Calculated properties

Within r2SCAN+U, tetragonal BiCrTiO6 (P4_2nm) (at 300 K) is found to have a frequency below which heat is carried (50%) of 61 cm-1 and a frequency below which heat is carried (90%) of 202 cm-1. Within r2SCAN, CsVP2S7 (C2) is found to have a vibrational free energy (50 K) of 45 meV/atom, a vibrational free energy (100 K) of 41 meV/atom, a vibrational free energy (200 K) of 24 meV/atom, a vibrational free energy (298 K) of -3 meV/atom, a vibrational free energy (600 K) of -125 meV/atom and a vibrational free energy (1000 K) of -343 meV/atom. Within AM05, Cs3Bi2Br9 (P-3m1) is found to have a lattice constant a of 8.150 Å and a lattice constant c of 10.028 Å. In experiments on it, a = 7.98, c = 9.87 Å (powder X-ray diffraction). Within r2SCAN, trigonal SrCa2S3 (P-3m1) (at 300 K) is found to have a lattice thermal conductivity (a) of 9.9 W/(m K), a lattice thermal conductivity (b) of 9.9 W/(m K) and a lattice thermal conductivity (c) of 7.2 W/(m K). triclinic CaY3Ti4O12 (P1) was studied in r2SCAN+U, where its field gradient Vzz (Ca) equals -2.81 ×10²¹ V/m², its field gradient's asymmetry (Ca) equals 0.17, its quadrupole coupling size (Ca) equals 2.78 MHz and its highest NQR line (Ca) equals 0.593 MHz. Sc5Co4Rh (P4/mmm) was studied in r2SCAN, where its field gradient Vzz (Rh) equals -1.15 ×10²¹ V/m² and its field gradient's asymmetry (Rh) equals 0.00. Within HSE06 + SOC, holes in InGeS3 (P-31m) is found to have a highest power factor over relaxation time (300 K) of 16 ×10¹⁰ W/(m K² s), a highest power factor over relaxation time (600 K) of 32 ×10¹⁰ W/(m K² s) and a highest power factor over relaxation time (900 K) of 42 ×10¹⁰ W/(m K² s). A chemically disordered alloy of Co0.254Rh0.746 (Fm-3m) was studied in r2SCAN, where its formation energy equals 0.04 eV per atom. CeOs2Si2 (I4/mmm) was studied in r2SCAN, where its plasma frequency equals 3.28 eV, its rms Fermi velocity equals 2.90 ×10⁵ m/s, its resistivity times mean free path equals 16.6 ×10⁻¹⁶ Ω m², its lowest plasma frequency equals 2.87 eV, its highest plasma frequency equals 3.98 eV and its resistivity times mean free path along best axis equals 13.2 ×10⁻¹⁶ Ω m². orthorhombic Co3VSe2S2 (Cmm2) was studied in r2SCAN shifted to the HSE06 gap, where its calculated onset above band gap equals 0.03 eV, its onset of direct absorption at 10 per μm equals 2.00 eV, its direct absorption at 589 nm equals 21 per μm and its efficiency of an ideal solar cell 0.5 μm thick by direct absorption equals 26.9 %. orthorhombic Y6Mg5Ga (Cmmm) was studied in r2SCAN, where its width of hyperbolic range equals 0.00 eV and its mean interband ε2 from 800 to 2500 nm equals 22. hexagonal Al3BC3 (P6_3cm) was studied in r2SCAN, where its formation energy equals -0.22 eV per atom.